Values from experiment

As measured, PtPb4 (P4/nbm, Z = 2, diffraction) is found to have a volume of the conventional unit cell of 265.5 Å³. Er3Si3O10F (P21/c, 68 atoms per cell, diffraction) was studied experimentally, and its volume of the conventional unit cell equals 827.6 Å³. Al2SnB2O6F2 (I41/amd, Z = 8, 296 K, diffraction) was studied experimentally, and its volume of the conventional unit cell equals 1433 Å³. As measured, Nb3Te (Pm-3n, 8 atoms per cell) is found to have a volume of the conventional unit cell of 145.6 Å³. SrCu2(BO3)2 (tetragonal, I-42m, Z = 4, 300 K, powder XRD) was studied experimentally, and its volume of the conventional unit cell equals 537.9 Å³. YbNiB4 (Pbam, Z = 4, 295 K, diffraction) was studied experimentally, and its volume of the conventional unit cell equals 225.7 Å³. As measured, ZnCr2S4 (spinel, Fd-3m, 56 atoms per cell) is found to have a volume of the conventional unit cell of 994 Å³. SrHg2 (Imma, Z = 4, diffraction) was studied experimentally, and its volume of the conventional unit cell equals 321.7 Å³. NaCoO2 (rhombohedral layered, R-3m, hexagonal axes, Z = 3, 300 K, hexagonal setting, powder XRD) was studied experimentally, and its volume of the conventional unit cell equals 112.7 Å³. As measured, CsCeCuS3 (Cmcm, 24 atoms per cell, single crystal, 173 K, single-crystal X-ray diffraction) is found to have a volume of the conventional unit cell of 631.3 Å³. As measured, LaCu3(RuO3)4 (Im-3, Z = 2, 175 K, neutron powder diffraction) is found to have a volume of the conventional unit cell of 417.7 Å³. As measured, CdS (hexagonal, P63mc, 4 atoms per cell) is found to have a volume of the conventional unit cell of 99.93 Å³. ErCuS2 (Pnma, Z = 4, diffraction) was studied experimentally, and its volume of the conventional unit cell equals 329.3 Å³. As measured, Ba2TiSi2O8 (fresnoite, P4bm, Z = 2, single crystal, X-ray diffraction) is found to have a volume of the conventional unit cell of 378.1 Å³. As measured, Ge (Fd-3m, 8 atoms per cell, 298 K) is found to have a volume of the conventional unit cell of 180 Å³. As measured, C (diamond, Fd-3m, 8 atoms per cell, natural diamond) is found to have a volume of the conventional unit cell of 45.5 Å³. CsNiF3 (6L hexagonal perovskite, P63/mmc, Z = 6, metastable high-pressure form II) was studied experimentally, and its volume of the conventional unit cell equals 461.2 Å³. As measured, Ge (diamond structure, Fd-3m, 8 atoms per cell) is found to have a volume of the conventional unit cell of 177.5 Å³. As measured, BaBiBS4 (C2/m, Z = 4, 293 K, diffraction) is found to have a volume of the conventional unit cell of 693.2 Å³. As measured, ZnO (rocksalt, Fm-3m, Z = 4, high-pressure phase, zero-pressure cell, X-ray diffraction) is found to have a volume of the conventional unit cell of 78.13 Å³. As measured, ErFe2Si2 (I4/mmm, Z = 2, 293 K, powder diffraction) is found to have a volume of the conventional unit cell of 148.8 Å³. Na2ZnBr4 (Pnma, 28 atoms per cell, diffraction) was studied experimentally, and its volume of the conventional unit cell equals 834.8 Å³. C4H5O2 (P-1, Z = 2, 293 K, diffraction) was studied experimentally, and its volume of the conventional unit cell equals 205.2 Å³. LiMnO2 (Pmmn, 8 atoms per cell, diffraction) was studied experimentally, and its volume of the conventional unit cell equals 74.07 Å³.